First-principles data

* MgV₅O₁₀ (P1, no. 1): r²SCAN+U total magnetic moment per atom 0.44 Bohr magnetons per atom
* SiO₂ (Cc, no. 9), (001) in-plane biaxial strain of +0.75%: r2SCAN volume per atom 15.3 Å³/atom [lab value: unstrained SiO2 (Cc): volume 14.74 Å³/atom (diffraction)]
* HfTi₂Ni₄As₄ (Pm, no. 6): r2SCAN DOS at the Fermi level (SOC included) 0.20 per eV per atom
* Ba₃In₂As₃P (C2, no. 5), under 2 GPa: PET-OMat-S (machine-learned potential) softest optical mode frequency at q = 0 (negative if unstable) 41.50 cm⁻¹
* MgAs₄ (100) with a CoSi (111) overlayer: r²SCAN+rVV10 (remark: this method failed a lab check: work of separation) ideal work of separation 1.93 J m⁻²
* Sr2ZnS3 (Pnma), interstitial S: r²SCAN with HSE06 band edges N_unpaired (q = +2) 0.00, N_unpaired (q = +1) 1, N_unpaired (q = 0) 0.00, N_unpaired (q = -2) 0.00
* Li₄Pt₃Si (R32, no. 155): r2SCAN B0 96 GPa
* ordered ZnTe₀.₅Se₀.₅ (P-4m2, no. 115): r²SCAN and r²SCAN+rVV10 (remark: signs depend on the cell's orientation) electrooptic constant r51 -2.79 pm/V, electrooptic constant r13 -2.74 pm/V
* BaCuSi2P3 (P21/m), at 600 K: r2SCAN median free path of the heat carriers 4.9 nm, median group velocity of heat-carrying phonons 2.0 km/s, median relaxation time τ of the heat carriers 3.1 ps
* SrMg₂ZnGa (I4mm, no. 107): r2SCAN width of the energy range where the principal components of Re ε differ in sign 0.00 eV, average interband dielectric loss factor ε″ over the 800–2500 nm band 20
* CsRbSnSe₂S (C2/m, no. 12): r²SCAN+rVV10 number of 5p electrons per cesium atom in filled states 6.0, band center ε_5p − E_VBM of occupied Cs states -7.57 eV, number of 4p electrons per rubidium atom in filled states 6.0, band center ε_4p − E_VBM of occupied Rb states -10.07 eV, number of 5s electrons per tin atom in filled states 1.2, band center ε_5s − E_VBM of occupied Sn states -7.67 eV
* r-BS: r²SCAN+D3(BJ) (remark: without LO-TO splitting) highest-frequency Γ mode without LO–TO splitting 1050 cm⁻¹ [lab value: highest zone-centre phonon 1047 cm⁻¹ (rhombohedral, gamma-GaS type, powder, 300 K, Raman spectroscopy)]
* YBO₂Te (Cmc2₁, no. 36): r2SCAN (remark: without LO-TO splitting) highest-frequency Γ mode without LO–TO splitting 1484 cm⁻¹
* Pb₂CdO₂Br₂ (C2/m, no. 12), 600 K: r²SCAN+rVV10 single-grain lattice thermal conductivity κl (a axis, 100 nm grain) 1.1 W m⁻¹ K⁻¹, κL along b in a single 100 nm grain 1.3 W m⁻¹ K⁻¹, grain-interior phonon thermal conductivity parallel to c at 100 nm grain size 0.64 W m⁻¹ K⁻¹
* CeAsO₄ (P2₁/c, no. 14): r²SCAN+U cerium phonon band centre 125 cm⁻¹, arsenic phonon band centre 333 cm⁻¹, oxygen phonon band centre 442 cm⁻¹
* HfAsS (Immm, no. 71): r2SCAN main component Vzz of the EFG tensor at Hf 8.31 ×10²¹ V/m², asymmetry parameter of the electric field gradient at Hf 0.67, magnitude of e²qQ/h at the Hf site 677 MHz, highest nuclear quadrupole resonance frequency of hafnium 138 MHz, main component Vzz of the EFG tensor at As 20.0 ×10²¹ V/m², asymmetry parameter of the electric field gradient at As 0.44